PdBaNaH3 (P63/mmc) was studied in HSE06, where its computed direct band gap equals 2.76 eV and its computed energy gap including spin-orbit interaction equals 2.34 eV. h-boron nitride (P63/mmc) was studied in r2SCAN+rVV10 shifted to the HSE06 gap, where its long-wavelength refractive index equals 1.93, its clamped-ion dielectric permittivity ε(∞) equals 3.73, its refractive index at 589 nm equals 1.97, its long-wavelength birefringence equals 0.349, its optical birefringence at 589 nm equals 0.376 and its Abbe number Vd equals 36. In experiments on BN (P63/mmc), the refractive index is 1.8 (hexagonal (graphite-like), 300 K, infrared), the electronic permittivity is 4.87 (hexagonal, in the basal plane, Lorentz oscillator parameters from literature infrared data) and the size of the birefringence is 0.9 (hexagonal layered (hBN), single crystal, at 250 nm, optically negative, imaging spectroscopic ellipsometry). Within r2SCAN, Zn2PdZr (F-43m) is found to have a formation energy of -0.49 eV/atom. A missing N atom (VN) in TaMg2N3 (C2/m) (Wyckoff 8j, (x, y, z) = (0.25, 0.17, 0.27), defect E_f minimized over growth conditions) was studied in r2SCAN with HSE06 band edges (remark: further charges may be stable), where its E_form at the VBM (q = +3) equals -3.82 eV, its E_form at the VBM (q = +2) equals -2.69 eV, its E_form at the VBM (q = +1) equals -0.97 eV and its E_form at the VBM (q = 0) equals 1.16 eV.